Zr4TaC5 in I4/m
functional: GGA-PBEsol
average volume per atom: 12.3 Å³ per atom

Sr2AlNbO6 in Fm-3m
functional: LDA
average volume per atom: 11.4 Å³ per atom

Pr2CuO4 in Cmce, orthorhombic
functional: r²SCAN
average volume per atom: 13.3 Å³ per atom
experimental value: Pr2CuO4 (I4/mmm): volume = 13.69 Å³/atom (diffraction)

Ga2Al2P3As in R3m, rhombohedral
functional: GGA-PBEsol
average volume per atom: 20.9 Å³ per atom

Ti2Tc2NiPdAl2 in P-4m2, 1 + 1 superlattice
functional: r²SCAN
average volume per atom: 13.9 Å³ per atom

MgHgSn2AsP3 in P1, triclinic
functional: HSE
average volume per atom: 25.8 Å³ per atom

TaPd in P4/nmm
functional: r2SCAN+rVV10
average volume per atom: 16.2 Å³ per atom

La2Si2O7 in P-1, triclinic
functional: r²SCAN
average volume per atom: 13.7 Å³ per atom
experimental value: La2Si2O7 (P41): volume = 13.14 Å³/atom (diffraction)

B19 TiPd, -3.6% uniaxial deformation along [100]
functional: SevenNet-l3i5 (machine-learned potential)
average volume per atom: 15.8 Å³ per atom
experimental value: unstrained TiPd (Pm-3m): volume = 16.08 Å³/atom (diffraction)

FrPtAtO6 in P312, trigonal
functional: r²SCAN
average volume per atom: 19.3 Å³ per atom

Li2Sr4(O2)5 in P21/c, monoclinic
functional: r²SCAN
average volume per atom: 13.3 Å³ per atom

MgLaZn2Cd in I-4m2, tetragonal
functional: TM
average volume per atom: 21.7 Å³ per atom

Na2Ce2USe6 in C2/m
functional: r2SCAN+rVV10
average volume per atom: 29.2 Å³ per atom

ZrVSi in P-62m
functional: r²SCAN
average volume per atom: 16.6 Å³ per atom
experimental value: ZrVSi (P4/nmm): volume = 16.41 Å³/atom (diffraction)

Y2CoInC in P4/mmm, tetragonal
functional: r²SCAN
average volume per atom: 19.4 Å³ per atom

NiCoSe2 in R-3m
functional: GGA-PBEsol
average volume per atom: 17.0 Å³ per atom

Au3Zn2Al in Cmmm
functional: r²SCAN
average volume per atom: 15.7 Å³ per atom

LiNdOTe in P4/nmm, tetragonal
functional: r2SCAN+rVV10
average volume per atom: 20.6 Å³ per atom

RbK4AuP2 in R-3m, rhombohedral
functional: MACE-MPA-0+D3(BJ) (machine-learned potential)
average volume per atom: 28.9 Å³ per atom

La3Mg4Pd4 in Immm, orthorhombic
functional: r²SCAN
average volume per atom: 22.9 Å³ per atom

Ti4NbCo5 in P4/mmm, tetragonal
functional: r²SCAN
average volume per atom: 13.6 Å³ per atom

Sc2Fe3Ir in R-3m, rhombohedral
functional: r²SCAN
average volume per atom: 15.3 Å³ per atom

Si2CGe in P-4m2, tetragonal, under 5 GPa pressure
functional: GGA-PBEsol
average volume per atom: 14.3 Å³ per atom

CdHg3MgTe5 in R3m, rhombohedral
functional: GGA-PBEsol
average volume per atom: 34.3 Å³ per atom

Hf4IrAs in P4/mcc, tetragonal
functional: r²SCAN
average volume per atom: 19.5 Å³ per atom

In2AlGaSe6 in P1, at 8 GPa
functional: GGA-PBEsol
average volume per atom: 22.4 Å³ per atom

NbPdS3 in C2/m, monoclinic
functional: r2SCAN+rVV10
average volume per atom: 20.0 Å³ per atom

C19H14IN in P-1, triclinic
functional: r2SCAN+rVV10
average volume per atom: 10.4 Å³ per atom

Fe3GaGe2 in P6/mmm
functional: r²SCAN
average volume per atom: 14.5 Å³ per atom

Zr3GaC2 in P63/mmc, hexagonal
functional: r²SCAN
average volume per atom: 15.7 Å³ per atom

Tb2NiAs2 in P63/mmc
functional: r²SCAN
average volume per atom: 20.7 Å³ per atom

Sr6Si5N2 in Pmmn, orthorhombic
functional: r²SCAN
average volume per atom: 24.7 Å³ per atom